DFT results

r2SCAN meta-GGA predicts that Y2RuPt3Si4 (space group P-4m2) has an interband imaginary permittivity ε″ at 3 eV of 12 and an interband imaginary permittivity ε″ at 5 eV of 8.8.

HSE06 + spin-orbit coupling gives CB electrons in cation-ordered orthorhombic ZnTiN2 a Seebeck coefficient α for a doping density of 1e+18/cm³ at 900 K of -714 μV/K, a Seebeck coefficient α for a doping density of 1e+19/cm³ at 900 K of -516 μV/K, a Seebeck coefficient α for a doping density of 1e+20/cm³ at 900 K of -321 μV/K and a Seebeck coefficient α for a doping density of 1e+21/cm³ at 900 K of -154 μV/K.

HSEsol gives Ca2SnSiAs4 (space group I-4) a magnetic moment per atom of 0.00 μB/atom.

r2SCAN meta-GGA gives Sr3Al2TaO9 (space group P-3m1) an average Bader volume of Sr of 15.1 Å³, an average Bader volume of Al of 3.2 Å³, an average Bader volume of Ta of 8.6 Å³ and an average Bader volume of O of 12.6 Å³.

r²SCAN+U gives Rb2CoAuO4 (space group Amm2) an energy above the hull (EAH) of 0.0 meV per atom, a ρ of 4.93 g/cm³ and a heat of formation with spin-orbit effects included of -1.195 eV atom⁻¹.

r²SCAN+U predicts that Ti2VO3(PO4) (space group P1) has an average on-site plus induced spin moment μs per V of 3 μB.

HSE06 + spin-orbit coupling gives hole transport in CaO2 (space group C2/c) a Seebeck coefficient α for a doping density of 1e+18/cm³ at 600 K of 652 μV/K, a Seebeck coefficient α for a doping density of 1e+19/cm³ at 600 K of 454 μV/K, a Seebeck coefficient α for a doping density of 1e+20/cm³ at 600 K of 261 μV/K and a Seebeck coefficient α for a doping density of 1e+21/cm³ at 600 K of 111 μV/K.

r²SCAN+rVV10 gives cubic NbN(100)/orthorhombic Sb2S3(100) (remark: this method failed a lab check: work of separation) an interfacial work of separation of 1.01 J/m².

r2SCAN meta-GGA gives Ti4NbN2 (space group R-3m) a Ti 3d projected DOS at the Fermi level (states/eV per Ti atom) of 0.68, a Nb 4d projected DOS at the Fermi level (states/eV per Nb atom) of 0.76 and a N 2p projected DOS at the Fermi level (states/eV per N atom) of 0.048.

r2SCAN meta-GGA gives the (111) surface of ScPtBi (space group F-43m) a surface energy per unit area of 1.32 J/m².

r²SCAN with HSE06 band edges predicts that Vac_{O} in YBS3O12 (space group C2/c) (site 8f at 0.15 0.15 0.32, in the growth that favours it most) (remark: further charges may be stable) has a formation energy at the VBM for charge state +2 of -2.28 eV, a formation energy at the VBM for charge state +1 of -0.59 eV and a formation energy at the VBM for charge state 0 of 1.10 eV.

r²SCAN + spin-orbit coupling gives FeTi3Te6 (space group R-3) a Fe orbital magnetic moment (spin quantization axis along c) of 0.113 μB.

r2SCAN meta-GGA predicts that CrFe2Ni9 (space group P4/mmm) has a D(EF) of 0.79 per eV per atom.

MACE-MPA-0+D3(BJ) (machine-learned potential) gives Sr3TiPbO7 (space group I4mm) a minimum optical phonon frequency ω_min at the Γ point (imaginary modes negative) of -188.7 cm-1.

r²SCAN+rVV10 shifted to the HSE06 gap predicts that Na4BaCl6 (space group Cmcm) has a static refractive index n(0) of 1.64, an electronic contribution to the dielectric constant of 2.69, an index of refraction at 589 nm of 1.66, a birefringence in the long-wavelength limit of 0.016, a 589 nm birefringence of 0.017 and a V-number of 49.

r2SCAN meta-GGA gives Mg4Nb2O9 (space group P-3c1) a ΔHf of -3.00 eV atom⁻¹. As measured, Mg4Nb2O9 (P-3c1) has a formation enthalpy of -4424 kJ/mol (powder, DSC heat of reaction of MgO with Nb2O5).

r²SCAN+U predicts that V3O2F5 (space group Immm) (at 600 K) has a median group velocity vg of the heat carriers in the most thermally resistive direction of 2.2 km/s and a median lifetime of heat-carrying phonons along the direction of lowest thermal conductivity of 16 ps.

r2SCAN meta-GGA predicts that RuRh3 (space group Pm-3m) has a Ru 4d projected DOS at the Fermi level (states/eV per Ru atom) of 1.44 and a Rh 4d projected DOS at the Fermi level (states/eV per Rh atom) of 0.97.

r2SCAN meta-GGA gives YSc4Ga5 (space group P4/mmm) an unscreened plasma frequency of 3.52 eV, an RMS Fermi velocity of 4.79 ×10⁵ m/s, a ρλ of 22.0 ×10⁻¹⁶ Ω m², a lowest Drude plasma frequency of 2.82 eV, a largest intraband plasma frequency of 3.83 eV and a product of resistivity and electron mean free path along the most favourable axis of 18.4 ×10⁻¹⁶ Ω m².

HSE06 hybrid DFT predicts that holes trapped by the film itself in glassy Y40O60 (mean over sites) (remark: this method failed its lab check; a learned potential made the glass) has an effective on-site correlation energy U at charge +1 of -0.65 eV.

HSE06 hybrid DFT predicts that Ba3Sc2O5Br2 (space group I4/mmm) has a calculated band gap of 5.24 eV.

r2SCAN meta-GGA predicts that CaLaMg2Ge2 (space group P-3m1) has a L* value of 74, a color coordinate a* of -1, a CIE 1976 b* coordinate of 0.00 and a chroma (C*ab) of 1.

r2SCAN meta-GGA predicts that Mg2Pd8Se (space group Immm) has an atomic volume of 15.8 Å3/atom.

r²SCAN+U shifted to the HSE06 gap gives YCr(PO4)2 (space group P-3m1) a refractive index at 589 nm (E ⊥ c) of 1.77 and a refractive index along the c axis at 589 nm of 1.82.